DFT results

1. TiMo in Pm-3m: PBEsol lattice constant a 3.125 Å, density 7.824 g/cm3, average distance from each atom to its closest neighbor 2.706 Å
2. Al3PAsSb in Imm2: PBEsol lattice constant a 4.084 Å, b 4.086 Å, cell length c 17.27 Å, density 3.557 g/cm3, average distance from each atom to its closest neighbor 2.468 Å
3. Cu5CoSbO6 in Cc: PBE+U lattice constant a 5.453 Å, b 9.450 Å, cell length c 11.67 Å, ∠(a, c) of the conventional cell 90.10 degrees
4. Mg3PdCu8 in P-4m2: PBEsol lattice constant a 4.829 Å, cell length c 6.937 Å
5. Ga in Cmce, +0.5% uniaxial strain along [100]: PBEsol (remark: doubtful: the k-mesh, or the interpolation on it, may be too coarse) lattice constant a 4.550 Å, b 7.573 Å, cell length c 4.442 Å; vs lab value: Ga (Cmce): a = 4.523, b = 7.661, c = 4.524 Å (diffraction, on the paper's own axes)
6. half-Heusler ScNiSb, external pressure of 2.5 GPa: PBEsol lattice constant a 5.994 Å, density 6.952 g/cm3, average distance from each atom to its closest neighbor 2.595 Å, shortest Ni–X distance (X in the first shell) 2.595 Å, longest Ni–X distance (X = first-shell neighbor) 2.595 Å, volume change -2.065 %; vs lab value: ScNiSb (MgAgAs type (half-Heusler), F-43m) at ambient pressure: a = 6.065 Å
7. rock-salt CaO in Fm-3m: PBEsol lattice constant a 4.768 Å, density 3.436 g/cm3, average distance from each atom to its closest neighbor 2.384 Å, shortest O–X distance (X in the first shell) 2.384 Å, longest O–X distance (X = first-shell neighbor) 2.384 Å; vs lab value: a = 4.81 Å (face-centred cubic), density 3.4 g/cm³ (lime, cubic)
8. TiNbCN in R3m: PBE lattice constant a 3.088 Å, cell length c 15.24 Å, density 6.599 g/cm3, average distance from each atom to its closest neighbor 2.165 Å, shortest Nb–X distance (X in the first shell) 2.194 Å, longest Nb–X distance (X = first-shell neighbor) 2.234 Å
9. In2AlN3 in P-3m1: PBEsol lattice constant a 3.143 Å, cell length c 7.782 Å, density 7.447 g/cm3, average distance from each atom to its closest neighbor 2.199 Å, shortest N–X distance (X in the first shell) 2.122 Å, longest N–X distance (X = first-shell neighbor) 2.304 Å
10. InAlN2 in R-3m: r2SCAN lattice constant a 3.076 Å, cell length c 15.29 Å
11. GaBAs2 in P-4m2, ε_biax = -2% in the (001) plane: PBEsol lattice constant a 3.582 Å, cell length c 5.458 Å, density 5.461 g/cm3, average distance from each atom to its closest neighbor 2.192 Å, shortest B–X distance (X in the first shell) 2.126 Å, longest B–X distance (X = first-shell neighbor) 2.126 Å
12. α-cristobalite SiO2 in P4_12_12, external pressure of 1.5 GPa: PBEsol lattice constant a 4.897 Å, cell length c 6.743 Å, density 2.468 g/cm3, average distance from each atom to its closest neighbor 1.621 Å, shortest O–X distance (X in the first shell) 1.621 Å, longest O–X distance (X = first-shell neighbor) 1.622 Å; vs lab value: SiO2 (P41212) at ambient pressure: a = 4.972, c = 6.922 Å (single crystal, 295 K, single-crystal X-ray diffraction); SiO2 (cristobalite, P41212) at ambient pressure: density 2.26 g/cm³ (X-ray density, phase in fly ash sintered at 1200 C, X-ray diffraction)
13. Tl3VSe4 in I-43m: r2SCAN lattice constant a 7.824 Å, density 6.795 g/cm3, average distance from each atom to its closest neighbor 2.624 Å
14. ordered GaP0.25As0.5Sb0.25 in Pmm2: PBEsol lattice constant a 4.046 Å, b 4.047 Å, cell length c 11.41 Å
15. Sc4Ir7Si6 in Im-3m, antimony on the silicon site, 1 out of 12: PBE lattice constant a 8.113 Å, doped-site bond distance d_avg, averaged over the 5 nearest neighbours 2.667 Å, relative change in volume per atom 1.785 %
16. rock-salt NaBr in Fm-3m, external pressure of 2 GPa: PBEsol lattice constant a 5.768 Å, density 3.562 g/cm3, average distance from each atom to its closest neighbor 2.884 Å, shortest Br–X distance (X in the first shell) 2.884 Å, longest Br–X distance (X = first-shell neighbor) 2.884 Å, volume change -7.319 %; vs lab value: NaBr (rock salt, Fm-3m) at ambient pressure: a = 5.95 Å (X-ray diffraction), density 3.205 g/cm³ (295 K, X-ray density)
17. kotulskite (PdTe) in P63/mmc, +1.5% biaxial strain in the (0001) plane: PBEsol lattice constant a 4.222 Å, cell length c 5.535 Å, density 9.097 g/cm3, average distance from each atom to its closest neighbor 2.785 Å, shortest Te–X distance (X in the first shell) 2.803 Å, longest Te–X distance (X = first-shell neighbor) 2.803 Å; vs lab value: unstrained PdTe (NiAs-type hexagonal, P63/mmc): a = 4.152, c = 5.671 Å (powder X-ray diffraction); unstrained PdTe (kotulskite, nickeline type, P63/mmc): density 9.18 g/cm³
18. PtS in P4_2/mmc, external pressure of 8 GPa: r2SCAN lattice constant a 3.407 Å, cell length c 6.106 Å, density 10.64 g/cm3, average distance from each atom to its closest neighbor 2.287 Å, shortest Pt–X distance (X in the first shell) 2.287 Å, longest Pt–X distance (X = first-shell neighbor) 2.287 Å; vs lab value: PtS (cooperite, P42/mmc) at ambient pressure: a = 3.47, c = 6.1 Å, density 10.254 g/cm³ (X-ray)
19. fcc Cu, external pressure of 1.5 GPa: PBEsol lattice constant a 3.554 Å, density 9.402 g/cm3, average distance from each atom to its closest neighbor 2.513 Å, shortest Cu–X distance (X in the first shell) 2.513 Å, longest Cu–X distance (X = first-shell neighbor) 2.513 Å, volume change -0.856 %; vs lab value: Cu (ccp, Fm-3m) at ambient pressure: density 8.94 g/cm³ (293 K); Cu (face-centered cubic, Fm-3m) at ambient pressure: a = 3.615 Å (300 K)
20. zinc-blende BP, uniaxial [111] strain of -2.4%: PBEsol lattice constant a 4.492 Å, density 3.063 g/cm3, average distance from each atom to its closest neighbor 1.925 Å, shortest B–X distance (X in the first shell) 1.925 Å, longest B–X distance (X = first-shell neighbor) 1.952 Å, mean transverse strain ε_trans 0.250 %; vs lab value: unstrained BP (cubic, F-43m): density 2.9 g/cm³ (298 K); unstrained BP (zincblende, F-43m): a = 4.537 Å (77 K)
21. CaCu5-type YCu5: PBEsol lattice constant a 4.959 Å, cell length c 4.021 Å, density 7.885 g/cm3, average distance from each atom to its closest neighbor 2.534 Å; vs lab value: a = 4.984, c = 4.117 Å (diffraction)
22. B1 ScAs: PBEsol lattice constant a 5.417 Å, density 5.010 g/cm3, average distance from each atom to its closest neighbor 2.708 Å, shortest As–X distance (X in the first shell) 2.708 Å, longest As–X distance (X = first-shell neighbor) 2.708 Å; vs lab value: a = 5.487 Å (NaCl type)
23. layered perovskite Sr2TiO4, ε_biax = -1% in the (001) plane: PBEsol lattice constant a 3.837 Å, cell length c 12.61 Å, density 5.137 g/cm3, average distance from each atom to its closest neighbor 2.098 Å, shortest Ti–X distance (X in the first shell) 1.919 Å, longest Ti–X distance (X = first-shell neighbor) 1.997 Å; vs lab value: unstrained Sr2TiO4 (I4/mmm): density 4.7 g/cm³; unstrained Sr2TiO4 (K2NiF4 type, I4/mmm): a = 3.88, c = 12.6 Å (X-ray diffraction)
24. YZn in R-3m: PBEsol lattice constant a 4.976 Å, cell length c 6.103 Å, density 5.872 g/cm3, average distance from each atom to its closest neighbor 3.048 Å, avg. distance from Zn to its 8 NNs 3.049 Å
25. wurtzite AlN, uniaxial [1-100] strain of -1.2%: PBEsol lattice constant a 3.090 Å, cell length c 5.000 Å, density 3.267 g/cm3, average distance from each atom to its closest neighbor 1.885 Å, shortest Al–X distance (X in the first shell) 1.885 Å, longest Al–X distance (X = first-shell neighbor) 1.903 Å; vs lab value: unstrained AlN (P63mc): a = 3.112, c = 4.982 Å (300 K); unstrained AlN (hexagonal, P63mc): density 3.26 g/cm³ (theoretical)
26. NaCl-type YSe: PBEsol lattice constant a 5.687 Å, density 6.061 g/cm3, average distance from each atom to its closest neighbor 2.844 Å, avg. distance from Se to its 6 NNs 2.844 Å; vs lab value: a = 5.703 Å (rock-salt)
27. α-CsCl in Pm-3m, external pressure of 6 GPa: PBEsol lattice constant a 3.818 Å, density 5.024 g/cm3, average distance from each atom to its closest neighbor 3.306 Å, shortest Cl–X distance (X in the first shell) 3.306 Å, longest Cl–X distance (X = first-shell neighbor) 3.306 Å, volume change -17.54 %; vs lab value: CsCl (cubic CsCl type, Pm-3m) at ambient pressure: a = 4.12 Å (quoted experimental value); CsCl (cubic, Pm-3m) at ambient pressure: density 3.99 g/cm³
28. B3C6PN2 in P1, oxygen on the nitrogen site (site 2 of 2), 1 out of 8: PBEsol lattice constant a 3.743 Å, b 4.591 Å, cell length c 5.379 Å, doped-site bond distance d_avg, averaged over the 4 nearest neighbours 1.744 Å, relative change in volume per atom 0.983 %
29. white tin (Sn), ε_biax = -2.4% in the (001) plane: PBEsol lattice constant a 5.688 Å, cell length c 3.209 Å, density 7.594 g/cm3, average distance from each atom to its closest neighbor 2.955 Å, shortest Sn–X distance (X in the first shell) 2.955 Å, longest Sn–X distance (X = first-shell neighbor) 3.209 Å; vs lab value: unstrained Sn (tetragonal, I41/amd): a = 5.82, c = 3.18 Å (293 K); unstrained Sn (white tin, I41/amd): density 7.3 g/cm³ (293 K)
30. NbW3Se8 in Pmm2, molybdenum on the tungsten site (site 3 of 3), 1 out of 6: PBE+D3(BJ) lattice constant a 3.315 Å, b 12.62 Å, cell length c 5.743 Å, doped-site bond distance d_avg, averaged over the 6 nearest neighbours 2.537 Å, relative change in volume per atom -0.085 %
31. sphalerite (ZnS), uniaxial [111] strain of -2.4%: PBEsol lattice constant a 5.334 Å, density 4.266 g/cm3, average distance from each atom to its closest neighbor 2.299 Å, shortest S–X distance (X in the first shell) 2.299 Å, longest S–X distance (X = first-shell neighbor) 2.314 Å, mean transverse strain ε_trans 0.615 %; vs lab value: unstrained ZnS (cubic, F-43m): a = 5.409 Å; unstrained ZnS (β, F-43m): density 4.09 g/cm³ (300 K)
32. BeCdSSe in P3m1, ε_biax = -0.75% in the (0001) plane: PBEsol lattice constant a 3.769 Å, cell length c 6.606 Å, density 4.750 g/cm3, average distance from each atom to its closest neighbor 2.279 Å, shortest Se–X distance (X in the first shell) 2.193 Å, longest Se–X distance (X = first-shell neighbor) 2.193 Å